Formula & Space group & Case & expt. & Method & Remark & Result \\
\hline
Cd1 In1 O4 Sc1 & Pnma & - & - & r2SCAN & - & modulus of rigidity (G) 56 GPa; E-modulus 152 GPa \\
InP(001) with a ZrIr3 overlayer & - & - & - & r2SCAN & - & interfacial energy 0.12 J m⁻² \\
polar orthorhombic HfO2 & Pca21 & complex formed by Si substituting for Hf and an O vacancy defect & - & r2SCAN & - & complex binding energy (positive if bound) for Si(Hf) (q = 0) + v(O) (q = +2) -> (Si(Hf)-v(O)) (q = +2) 1.35 eV; complex binding energy (positive if bound) for Si(Hf) (q = 0) + v(O) (q = +1) -> (Si(Hf)-v(O)) (q = +1) 1.09 eV; complex binding energy (positive if bound) for Si(Hf) (q = 0) + v(O) (q = 0) -> (Si(Hf)-v(O)) (q = 0) 0.63 eV; complex binding energy (positive if bound) for Si(Hf) (q = -1) + v(O) (q = 0) -> (Si(Hf)-v(O)) (q = -1) 0.88 eV; complex binding energy (positive if bound) for Si(Hf) (q = -2) + v(O) (q = 0) -> (Si(Hf)-v(O)) (q = -2) 1.04 eV; complex binding energy (positive if bound) for Si(Hf) (q = -2) + v(O) (q = -1) -> (Si(Hf)-v(O)) (q = -3) 1.14 eV \\
dolomite CaMg(CO3)2 & R-3 & Li on Mg's site & - & r²SCAN with HSE06 band edges & further charges may be stable & number of unpaired spins in charge state 0 1; number of unpaired spins in charge state -1 0.00 \\
La1 Mo2 O8 Y1 & I-4 & - & - & r²SCAN+U & - & energy offset ΔE to the next same-spin valence band 0.33 eV \\
Ga1 In2 P3 & I-4m2 & P = 4 GPa & - & PET-OMat-S (machine-learned potential) & - & average lattice thermal conductivity at room temperature 35.66 W/m-K; lattice thermal conductivity κ⊥ (normal to c) at room temperature 39.57 W/m-K; κl,avg (300 K, no isotope scattering) 36.33 W/m-K \\
Ge3 O25 P6 Si2 & P-31c & n-type carriers & - & HSE06 & - & S at carrier concentration 1e+18 cm⁻³ and T = 300 K -431 μV/K; S at carrier concentration 1e+19 cm⁻³ and T = 300 K -238 μV/K; S at carrier concentration 1e+20 cm⁻³ and T = 300 K -91 μV/K; S at carrier concentration 1e+21 cm⁻³ and T = 300 K -16 μV/K \\
Au1 Li4 Mg1 & P3m1 & - & - & r2SCAN & - & cell volume per atom 17.3 Å³ per atom \\
monoclinic ZrO2 & P21/c & complex formed by N substituting for O and Ta substituting for Zr & - & PBE0 & - & complex binding energy (positive if bound) for N(O) (q = +4) + Ta(Zr) (q = +1) -> (N(O)-Ta(Zr)) (q = +5) -0.73 eV; complex binding energy (positive if bound) for N(O) (q = +2) + Ta(Zr) (q = +1) -> (N(O)-Ta(Zr)) (q = +3) -0.22 eV; complex binding energy (positive if bound) for N(O) (q = -1) + Ta(Zr) (q = +1) -> (N(O)-Ta(Zr)) (q = 0) 0.50 eV; complex binding energy (positive if bound) for N(O) (q = -1) + Ta(Zr) (q = 0) -> (N(O)-Ta(Zr)) (q = -1) 0.14 eV \\
HfZrRu2Sb2 & P-4m2 & +2.4% uniaxial strain along [110] & - & PBEsol & without LO-TO splitting & top zone-centre optical mode 206 1/cm \\
glassy Ge44Te32Se24 & - & - & - & r²SCAN with HSE06's shift & a learned potential made the glass & real part of the refractive index at 1550 nm 4.071 \\
Ba3 Ca2 N6 Si2 & C2/c & n-type carriers & - & HSE06 with spin–orbit coupling & - & S at carrier concentration 1e+18 cm⁻³ and T = 600 K -509 μV/K; S at carrier concentration 1e+19 cm⁻³ and T = 600 K -313 μV/K; S at carrier concentration 1e+20 cm⁻³ and T = 600 K -136 μV/K \\
Ca3Cu3(AsO4)4 & P21/c & - & - & r²SCAN+U & - & shortest As–O distance 1.66 Å; shortest Cu–O distance 1.90 Å; shortest Ca–O distance 2.28 Å \\
(101) Ge1 Hf1 Zr2 surface & P42/n & - & - & r2SCAN & - & work function φ 3.57 eV \\
F6 Rb2 Zr1 & P-3m1 & - & a = 6.16, c = 4.82 Å (diffraction) & BLYP & - & unit-cell edge length a 6.330 Å; lattice parameter c 5.031 Å \\
Cl5 Cu1 K2 Sn1 & Cmc21 & - & - & r²SCAN+rVV10 & - & Vzz at the Cu nucleus 11.5 ×10²¹ V/m²; EFG asymmetry (Cu) 0.05; unsigned quadrupole coupling constant (QCC) of Cu 61.2 MHz; Cu NQR frequency ν_NQR (highest line) 30.6 MHz; Vzz at the Sn nucleus -7.81 ×10²¹ V/m²; EFG asymmetry (Sn) 0.23 \\
Ca1 Ga3 Ni2 & P6/mmm & - & - & r2SCAN & - & average atomic basin volume of calcium from Bader analysis 13.4 Å³; average atomic basin volume of nickel from Bader analysis 14.9 Å³; average atomic basin volume of gallium from Bader analysis 17.1 Å³ \\
MgV2O6 & C2/m & Sn substituting for V, 1 in 12 & - & HSE06 & - & cell spin magnetic moment 1 μB; largest local spin magnetic moment μ_spin 0.803 μB \\
RbBa2(N3)5 & P2/c & - & - & r2SCAN & - & wavenumber of the highest-lying longitudinal polar phonon 2208 1/cm \\
Mg2 O4 Si1 & P-3m1 & under biaxial strain of +3% in the (0001) plane & unstrained Mg2 O4 Si1 (Pnma): volume 10.34 Å³/atom (296 K, diffraction) & PET-OMAD-S (machine-learned potential) & - & cell volume per atom 11.0 Å³ per atom \\
Ca3Co4Ga4 & I-43m & - & - & r2SCAN & - & modulus of rigidity (G) 40.5 GPa; E-modulus 103 GPa; negative ratio of transverse to axial strain 0.27; D_calc 5.25 g/cm³; bulk modulus (K) 74.8 GPa; A^U 0.01 \\
MgCd2ZnAs4 & P21 & temperature: 600, bands: hse06, carriers: electrons, doping: 19 & - & perturbation theory (r²SCAN) & - & high-frequency dielectric constant ε∞ used in the AMSET calculation 15.1 \\
InP(110) with a TaPt2 overlayer & - & - & - & r2SCAN & - & interfacial energy 1.01 J m⁻² \\
Co2 N1 & Pnnm & dilute limit of Al doping & - & r2SCAN & it replaces Co & solution energy at the solubility limit 2.44 eV; volume change ΔV 3.3 Å³ per solute atom \\
Ba3 O9 Ti2 Zr1 & P-3m1 & p-type carriers & - & HSE06 with spin–orbit coupling & - & S at carrier concentration 1e+18 cm⁻³ and T = 900 K 845 μV/K; S at carrier concentration 1e+19 cm⁻³ and T = 900 K 647 μV/K; S at carrier concentration 1e+20 cm⁻³ and T = 900 K 449 μV/K; S at carrier concentration 1e+21 cm⁻³ and T = 900 K 251 μV/K \\
Ru1 Se1 Te1 & P213 & - & - & r2SCAN & - & phonon contribution to the Helmholtz free energy (T = 50 K) 34 meV atom⁻¹; phonon contribution to the Helmholtz free energy (T = 100 K) 31 meV atom⁻¹; phonon contribution to the Helmholtz free energy (T = 200 K) 16 meV atom⁻¹; phonon contribution to the Helmholtz free energy (T = 298 K) -11 meV atom⁻¹; phonon contribution to the Helmholtz free energy (T = 600 K) -134 meV atom⁻¹; phonon contribution to the Helmholtz free energy (T = 1000 K) -357 meV atom⁻¹ \\
Ag2 Mg1 Se4 Si1 & I-4 & - & - & HSEsol & - & cell volume per atom 24.4 Å³ per atom \\
Cu2 O4 W1 & P-1 & - & - & r2SCAN & - & average electron effective mass 4.40 m0 \\
Ga1 Ni6 Zn1 & P4/mmm & - & - & r2SCAN & - & second-order elastic constant C11 254 GPa; second-order elastic constant C12 169 GPa; second-order elastic constant C13 170 GPa; second-order elastic constant C33 254 GPa; second-order elastic constant C44 131 GPa; second-order elastic constant C66 130 GPa \\
rock-salt PbTe & Fm-3m & Li on Pb's site, in the growth that favours it most & - & r²SCAN+rVV10 with HSE06 band edges & - & charge-state +1 formation energy (EF at the VB maximum) 1.06 eV; charge-state 0 formation energy (EF at the VB maximum) 0.49 eV; charge-state -1 formation energy (EF at the VB maximum) 0.49 eV \\
CuH2C10O4F12 & P-1 & - & - & r²SCAN+rVV10 & - & second-order elastic constant C11 14.1 GPa; second-order elastic constant C12 12.3 GPa; second-order elastic constant C13 7.9 GPa; second-order elastic constant C22 18.7 GPa; second-order elastic constant C23 5.1 GPa; second-order elastic constant C33 47.4 GPa \\
K1 O4 Tl1 U1 & I4mm & - & - & r2SCAN & - & energy above the convex hull 16 meV atom⁻¹; atomization energy per atom 5.38 eV atom⁻¹; D_calc 7.08 g/cm³; SOC-corrected formation energy -2.560 eV atom⁻¹ \\